Computed values

## BiMnVO5 (P-1)
a Pourbaix diagram (r2SCAN+U, with tabulated energies of ions and oxides) results
largest share of its atoms other than O and H that dissolve or leave as gas at pH 0 from 1.23 to 1.8 V: 67 %
volume of the solids with oxygen that it turns into where it is least stable at pH 0 from 1.23 to 1.8 V, over its own: 0.4

## BaAu₂O₂ (#141)
DFT-r2SCAN results
formation energy: -1.27 eV per atom

## LaAl₂Ga₂ (#164)
rSCAN results
remark: doubtful: it includes the strain energy of another functional's geometry
formation energy: -0.42 eV per atom

## Au₂Cu₂InBi (#107)
DFT-PBEsol results
volume: 18.5 Å³ per atom

## Pd5InSe (P4/mmm)
DFT-PBEsol results
phonon-limited resistivity at 300 K: 23.1 μΩ cm

## TlCuMnO₂ (#46)
DFT-r2SCAN results
largest altermagnetic splitting: 0.31 eV
mean altermagnetic splitting: 0.052 eV
lead of the best altermagnetic order over the best other: 27.0 meV per magnetic atom

## CdNiFe₄O₈ (#160)
r2SCAN+U results
volume: 11.2 Å³ per atom

## lithium carbonate (#105)
DFT-HSE06 results
magnetic moment: 0.00 μB per atom

## LaRh₆Ge₄ (#187)
DFT-r2SCAN results
density: 10.02 g/cm³
energy above competing phases: -41 meV/atom
cohesive energy: 5.51 eV/atom
states at Fermi level: 0.35 per eV per atom

## Ba₂TiNbO₆ (#225)
DFT-PBE results
density: 6.29 g/cm³
energy above competing phases: -16 meV/atom
cohesive energy: 6.47 eV/atom
states at Fermi level: 0.23 per eV per atom

## CdPtH6 (R-3)
DFT-PBE results
calculated band gap: 0.75 eV

## YZn3N3 (P63/m)
a calculation of effective masses (r2SCAN on HSE06's structure, without spin-orbit coupling) results
hole mass in the lightest direction: 0.17 mₑ
hole mass in the heaviest direction: 1.25 mₑ
holes' distance to the next band at their edge: 1.22 eV
electrons' least distance to the next band, among the states near their edge: 0.65 eV
holes' least distance to the next band, among the states near their edge: 0.97 eV
mean mass of the heavier carrier in r2SCAN: 0.41 mₑ